DFT results

TiMoNiRu5 in Pmm2, no. 25 by r²SCAN-L -> reflectivity at 589 nm 70.38 %, 589 nm refractive index 3.751, 589 nm extinction coefficient 5.299, 193 nm refractive index 0.741, 193 nm extinction coefficient 2.551
Ba2V4Te3O18 in C2/c, no. 15 by rVV10 -> theoretical band gap 2.71 eV
Ca2CuSn6 in Amm2, no. 38 by r2SCAN meta-GGA -> E_f -0.33 eV per atom
KV(SO4)2 in R-3, no. 148 by r²SCAN+U -> mean K on-site force constant 25 N/m, mean V on-site force constant 328 N/m, mean S on-site force constant 1211 N/m, mean O on-site force constant 367 N/m
PbAlCl5 in C2/c, no. 15 by r²SCAN shifted to the HSE06 gap with spin–orbit coupling -> zero-frequency electronic refractive index 1.81, clamped-ion dielectric permittivity ε(∞) 3.28, 589 nm refractive index 1.88, birefringence in the long-wavelength limit 0.151, double refraction for 589 nm light 0.219, V_d 13
aluminium arsenite in Pnma, no. 62 by HSE06 hybrid DFT -> E_f -1.91 eV per atom
ErV2Al20 in Fd-3m by r2SCAN meta-GGA -> average QTAIM atomic volume of Er 16.3 Å^3, average QTAIM atomic volume of V 15.1 Å^3, average QTAIM atomic volume of Al 16.2 Å^3
BiMgO3 in Pnma, no. 62 by r2SCAN meta-GGA -> ρ × λ (worst axis) 155 ×10⁻¹⁶ Ω m²
antimony(III) sulfide(21-1) in P21/m, no. 11, outermost layer Sb2S3, subsurface Sb2S3, from the bulk band edges by r²SCAN+rVV10 -> E_vac − E_CBM 4.11 eV
barium zinc fluoride in Pnma, no. 62 by r2SCAN meta-GGA -> stiffness coefficient c11 87.2 GPa, stiffness coefficient c12 62.3 GPa, stiffness coefficient c13 33.5 GPa, stiffness coefficient c22 135 GPa, stiffness coefficient c23 41.7 GPa, stiffness coefficient c33 70.4 GPa
SrNiSn2Ge in I4mm, no. 107 by r2SCAN meta-GGA -> electron-phonon resistivity at 300 K 23.8 μΩ-cm
TiC5H5Cl3 in P21/m, no. 11 by r²SCAN+rVV10 -> titanium 3d occupation number per atom 2.5, carbon 2p occupation number per atom 3.1, hydrogen 1s occupation number per atom 0.7, occupied H 1s band center relative to the valence band maximum -5.47 eV, chlorine 3p occupation number per atom 5.4, occupied Cl 3p band center relative to the valence band maximum -2.04 eV
Ba3ZnRu2O9 in P63/mmc, no. 194 by r2SCAN meta-GGA -> abs(C_Q) for Ru 6.63 MHz, highest ν_NQR(Ru) 1.99 MHz
Ba2CaTeO6 in Fm-3m, no. 225, temperature: 600 K by r2SCAN meta-GGA -> 50% thermal conductivity accumulation frequency at 100 nm grain size 80 1/cm, 90% thermal conductivity accumulation frequency at 100 nm grain size 375 1/cm
Sr2SiO4 in Pnma by an estimate of Ce³⁺'s light (PBEsol ΔSCF and a learned potential's force constants, scaled to measurement) -> predicted energy of the 5d–4f luminescence of Ce³⁺ 2.33 eV
Pt8Ag in I4/mmm, no. 139 by PET-OMAD-S (machine-learned potential) -> volume 15.3 Å3/atom
Sr2IrRuFe2Si4 in C222, no. 21 by HSEsol (remark: doubtful) -> highest spin moment of any atom 2.268 μB
pentacopper silicide(10-10) in P-62m, no. 189, film thickness 3.8 Å by r2SCAN meta-GGA -> average nearest-neighbour interatomic distance 2.416 Å, film thickness t from the outermost nuclear positions 2.383 Å, minimum distance between any two atoms 2.379 Å
MgPd3Al2 in P4/mmm by r2SCAN meta-GGA -> Drude plasma energy ħΩ_p 6.94 eV, rms electron group velocity at E_F 9.18 ×10⁵ m/s, ρ_0λ product 9.73 ×10⁻¹⁶ Ω m², minimum plasma energy ħω_p 6.16 eV, largest principal plasma frequency 7.29 eV, ρλ along the most favorable axis 8.52 ×10⁻¹⁶ Ω m²
dihafnium selenide in P63/mmc, no. 194 by r2SCAN meta-GGA -> electron-phonon resistivity at 300 K 63.0 μΩ-cm
Sr2FeSbO6 in I4/m, no. 87 by r²SCAN+U -> oxygen 2p occupation number per atom 5.2, occupied O 2p band center relative to the valence band maximum -2.27 eV
Ca8Sb5Te(101) in I-4, no. 82, outermost layer Sb, subsurface Ca and Te by r²SCAN+rVV10 -> electron work function 4.26 eV
La6As3TeSe2 in C2/m by r²SCAN+rVV10 -> N(E_F) including spin-orbit coupling 0.41 per eV per atom
Pt(111)/1L-ZrNCl by r²SCAN+rVV10 -> rigid work of separation 0.422 J/m2, interlayer distance 3.162 Å, WF of the contact 5.844 eV, vacuum level change (sheet-covered minus bare surface) -0.661 eV
CaMgLaGa in F-43m, no. 216 by PBEsol+D3 -> average DOS within approximately ±0.2 eV of the Fermi level 0.570 states/eV per atom, mean Fermi velocity ⟨v_F⟩ 3.516 10⁵ m/s
TaNbFe in I4mm by r²SCAN with spin–orbit coupling -> m_L(Ta) with spins along the c direction -0.034 μB, m_L(Fe) with spins along the c direction 0.057 μB, orbital moment per Ta atom (M ∥ a) -0.022 μB, orbital moment per Fe atom (M ∥ a) 0.061 μB
SrGa3Ge in I4mm, no. 107 by r²SCAN+rVV10 -> modulus of elasticity in shear 24 GPa, tensile modulus 64 GPa
BaSr3Zn4In4 in Pm by r²SCAN+SOC -> average DOS within approximately ±0.4 eV of the Fermi level 0.503 states/eV per atom
Co2AlO4 in Imma, at 600 K by r²SCAN+U -> cubic anharmonicity of the forces at classical thermal amplitudes as a percentage of the harmonic term 19, percentage contribution of four-phonon processes to the scattering of heat-carrying phonons 5, percentage contribution of tunneling to thermal conductivity 3
C9H4Cl6O4 in P21, no. 4 by r²SCAN+rVV10 -> electron effective mass m_e* along the b direction 12 m₀, electron effective mass at 12° from [101] 32 m₀, electron effective mass at 15° from [10−1] 42 m₀
BaCaF4 in I41/amd, no. 141 by r2SCAN meta-GGA -> volume 16.5 Å3/atom
CuInS2(110)/CrSi2(10-10) interface by r²SCAN+rVV10 -> shortest nearest-neighbour distance across the interface 2.13 Å